Simulation summary

With DFT-r2SCAN, we obtain for PdAsS (Pca21) an abs. cross section per particle volume (small sphere in water, 400–700 nm) of 14 μm²/μm³ and an abs. cross section per particle volume (small sphere in water, 700–1350 nm) of 6.6 μm²/μm³.
With r2SCAN with HSE06 band edges, we obtain for Sm incorporated on the K sublattice in K3(SeO4)F (I4/mcm) (site 8h at 0.19 0.69 0, in the growth that favours it most) (remark: further charges may be stable) an E_form (E_F at midgap) of 1.22 eV.
Calculations on GaAl11 (P6/mmm) with DFT-r2SCAN yield a DOS(E_F) of 0.39 per eV per atom.
With DFT-r2SCAN, we obtain for Ba2Pd6GaAs (R-3m) (-1.5% uniaxial strain along [0001]) a volume of 22 Å³ per atom.
With DFT-PBEsol, we obtain for LaCo2B2 (I4/mmm) a lowest zone-center optical phonon frequency (negative if imaginary) of 126.3 cm^-1, a ρ_ab (phonon-limited, 300 K) of 24.92 μΩ·cm, a phonon-induced electrical resistivity in the c direction at room temperature of 15.23 μΩ·cm, a dimensionless electron–phonon coupling λ_el-ph of 0.322 and an electron mean free path at room temperature of 7.257 nm. In the lab, LaCo2B2 (I4/mmm) shows a resistivity of 70 μΩ cm (polycrystal, 300 K, DC four-probe).
Calculations on Fe7B3 (P63mc) (u: 6.3, j: 0.76, double counting: fixed, bands: r2scan, kelvin: 600) with r2SCAN+DMFT at 600 K with U = 6.3 eV, J = 0.76 eV and a fixed double counting yield a magnetic-ion character at the poorer band edge in DMFT, set to 0 if gapless or if a wide band determines the gap of 0.00 %.
With r2SCAN+rVV10, we obtain for Ag2BeSnSe4 (I-4) a ratio of bulk to shear moduli (K/G) of 3.75, a longitudinal elastic wave velocity (v_l) of 3.75 km/s, a sound velocity v_T (shear mode) of 1.66 km/s, a v_m of 1.88 km/s, a Θ_D of 194 K and a glass limit of κ_lat of 0.47 W/mK.
Calculations on fcc platinum (100)/tetragonal Mo3B2 (100) with r2SCAN+rVV10 yield a work per unit area to separate the interface into two free surfaces of 5.43 J/m2, a shortest interatomic distance across the interface of 2.15 Å and a work function difference (Pt minus Mo3B2) of 1.27 eV.